Calculations on ordered SrAg₂Sn₀.₅Ge₁.₅ (P4̄m2, #115) with DFT (r2SCAN) yield a density of states at the Fermi level of 0.39 per eV per atom.
Calculations on Nb₄GeB (P4/mcc, #124) with DFT (r2SCAN) yield a main component Vzz of the EFG tensor at Nb of 2.46 ×10²¹ V/m², an EFG asymmetry (Nb) of 0.65, a magnitude of the Nb quadrupole coupling constant of 19.1 MHz, a Nb NQR frequency ν_NQR (highest line) of 3.07 MHz, a main component Vzz of the EFG tensor at Ge of 12.5 ×10²¹ V/m² and an EFG asymmetry (Ge) of 0.00.
With DFT (r2SCAN), we obtain for CrFeGe (P3̄m1, #164) an on-site magnetic moment m_Fe of 1.50 Bohr magnetons.
Calculations on BaAg₄In₆ (P6̄m2, #187) with DFT (r2SCAN) yield a K0 of 57 GPa.
With rev-vdW-DF2, we obtain for a substitutional W impurity at the Hf site in HfCoGe₂ (P4/nmm, #129) (1 in 8) (remark: doubtful: it includes the strain energy of another functional's geometry) a substitutional energy of 2.58 eV.
Calculations on the cubic Sr₃SnO(110)/cubic CsF(110) interface with r2SCAN+rVV10 with HSE06 band edges (remark: this method failed a lab check: a barrier's change between two metals on one substrate) yield a Schottky barrier Φn of 0.810 eV and a Schottky barrier Φp of 6.54 eV.
With r2SCAN+rVV10, we obtain for C12H8O10P2W2 (P-1) a K0 of 12 GPa.
With DFT (r2SCAN), we obtain for B₂PSb (P3m1, #156) a theoretical density of 4.889 g/cc, an average nearest-neighbor distance ⟨dNN⟩ of 2.052 Å, an a of 3.452 Å, a lattice constant c of 22.95 Å and an average of the 4 shortest interatomic distances from the B site of 2.129 Å.
With DFT (LDA), we obtain for CsK₂InCl₆ (R3, #146) a volume per atom of 30.9 Å^3/atom.
Calculations on MoWS6 (P4cc) with rev-vdW-DF2 yield a volume per atom of 24.2 Å^3/atom.
Calculations on YPd6Sn4 (P-6m2) with DFT (r2SCAN) yield a main component Vzz of the EFG tensor at Y of -4.09 ×10²¹ V/m² and an EFG asymmetry (Y) of 0.00.
Calculations on RbTl₂CrCl₆ (P2₁/c, #14) with hybrid DFT (HSE06) yield a calculated direct band gap of 3.36 eV and a calculated electronic band gap Eg with SOC included of 3.27 eV.
Calculations on ordered AgGaSe₀.₅S₀.₅Te (C2, #5) (+0.5% biaxial strain in the (001) plane) with DFT-PBEsol yield a lowest zone-center optical phonon frequency (negative if imaginary) of 27.87 1/cm.
Calculations on YbB₆ (ytterbium hexaboride) (Pm3̄m, #221) with SCAN yield an a of 4.097 Å. Experimentally, it has a = 4.14 Å (cubic).
With DFT (r2SCAN), we obtain for Ra₄LuIr₃O₁₂ (R3̄m, #166) a 5d orbital population per Lu atom (occupied states) of 1.4, an occupied Lu 5d band center relative to the Fermi level of -4.05 eV, a 4f orbital population per Lu atom (occupied states) of 14, an occupied Lu 4f band center relative to the Fermi level of -3.08 eV, a 5d orbital population per Ir atom (occupied states) of 6.6 and an occupied Ir 5d band center relative to the Fermi level of -4.16 eV.
Calculations on a substitutional Sc impurity at the Al site paired with a substitutional Zr impurity at the Al site in wurtzite aluminum nitride (P6₃mc, #186) with PBE0 yield a (+/0) donor level above the valence band of 4.72 eV and a (0/-) acceptor level above the valence band of 5.20 eV.
Calculations on Al₂STe₂ (Imm2, #44) with hybrid DFT (HSE06) yield a calculated energy gap of 3.28 eV.
With DFT (r2SCAN), we obtain for Fe3Co (Imma) a magnetization M of 2.45 μB/atom. When Fe0.75Co0.25 (alloy, Im-3m) is measured, the saturation moment per atom is 2.45 μB (magnetization).
Calculations on Na2NiAlF7 (Imma) with r2SCAN+U yield an E_hull of 4 meV/atom and a theoretical density of 3.40 g/cc.
Calculations on Sr2CaO3 (Fddd) with r2SCAN shifted to the HSE06 gap yield a static index of refraction (electronic only) of 1.83, a high-frequency dielectric constant ε∞ of 3.34, a refractive index at 589 nm of 1.86, a birefringence in the long-wavelength limit of 0.001, a birefringence at 589 nm of 0.001 and an Abbe number (νd) of 38.
With AM05, we obtain for a substitutional Hf impurity at the Sc site in C15 ScAl₂ (1 in 8) (remark: doubtful: it includes the strain energy of another functional's geometry) a substitutional energy of 0.11 eV.
Calculations on GaAl4PAs4 (Imm2) with r2SCAN+D3(BJ)-ATM+SOC (remark: doubtful) yield an electron effective mass m* of 0.33 mₑ.
With r2SCAN+rVV10, we obtain for W₃O₆(P₂O₇) (Amm2, #38) a transport spin polarization (negative if minority spins dominate) of 0.00 %, a √⟨v_F²⟩ of 5.23 10⁵ m/s, a smallest principal plasma frequency of 0.47 eV, a ρ0λ of 40.5 10⁻¹⁶ Ω m², a ρλ along the best axis of 14.6 10⁻¹⁶ Ω m² and a ρ0λ along the worst transport axis of 364.9 10⁻¹⁶ Ω m².
Calculations on V₃FeAs₄ (Pm, #6) with DFT (r2SCAN) yield a vanadium 3d density of states at the Fermi energy per eV per vanadium atom of 0.53, an iron 3d density of states at the Fermi energy per eV per iron atom of 0.52, an arsenic 4s density of states at the Fermi energy per eV per arsenic atom of 0.009 and an arsenic 4p density of states at the Fermi energy per eV per arsenic atom of 0.11.
Calculations on NbW₈ (I4/mmm, #139) with DFT (r2SCAN) yield a theoretical density of 17.91 g/cc, an energy above the lowest-energy combination of other phases of 4 meV/atom, a cohesive energy (E_coh) of 7.83 eV/atom and a Fermi-level density of states of 0.35 per eV per atom.
With DFT (r2SCAN), we obtain for La₃Al₂Ge₄ (C2/m, #12) a modulus of rigidity (G) of 25.7 GPa, a Young's modulus E of 68.9 GPa, a Poisson ratio of 0.34, a theoretical density of 6.02 g/cc, a bulk modulus under hydrostatic loading of 70.1 GPa and a universal anisotropy of 4.1.
With r2SCAN+rVV10, we obtain for PtSn2Bi2Se2 (C2/m) an occupied Bi 6s band center relative to the Fermi level of -10.85 eV, a 6p orbital population per Bi atom (occupied states) of 2.8, an occupied Bi 6p band center relative to the Fermi level of -3.18 eV, a 4p orbital population per Se atom (occupied states) of 4.4 and an occupied Se 4p band center relative to the Fermi level of -3.12 eV.
Calculations on GaNb₂Te₄ (C2/m, #12) with r2SCAN+rVV10 yield a volume-normalised absorption cross-section of a small spherical particle in water over 400–700 nm of 9.1 μm²/μm³ and a volume-normalised absorption cross-section of a small spherical particle in water over 700–1350 nm of 5.7 μm²/μm³.
With r2SCAN+rVV10, we obtain for Sr-terminated SrHfO₃(101) with an Ag(001) overlayer (remark: this method failed a lab check: a work of adhesion's change between two substrates) a work of interfacial separation per unit area of 0.82 J m-2, an adhesion energy Wad (capped at twice the metal's surface energy) of 0.82 J m-2 and a contact angle (CA) of 112 degrees.
Calculations on Cu₆Zn (R3̄, #148) with DFT (r2SCAN) yield a 3d orbital population per Cu atom (occupied states) of 9.8, an occupied Cu 3d band center relative to the Fermi level of -3.05 eV, a 3d orbital population per Zn atom (occupied states) of 10 and an occupied Zn 3d band center relative to the Fermi level of -7.79 eV.
With HSE06 + spin-orbit coupling, we obtain for conduction electrons in AgIn₅Te₈ (P4̄2m, #111) a maximum power factor divided by relaxation time at room temperature with a Seebeck coefficient magnitude of at least 100 μV/K of 2.5 ×10¹⁰ W/(m K² s), a maximum power factor divided by relaxation time at 600 K with a Seebeck coefficient magnitude of at least 100 μV/K of 15 ×10¹⁰ W/(m K² s) and a maximum power factor divided by relaxation time at 900 K with a Seebeck coefficient magnitude of at least 100 μV/K of 41 ×10¹⁰ W/(m K² s).
With BEEF-vdW, we obtain for YFeO₃ (yttrium orthoferrite) (R3̄c, #167) a magnetization M of 0.72 μB/atom.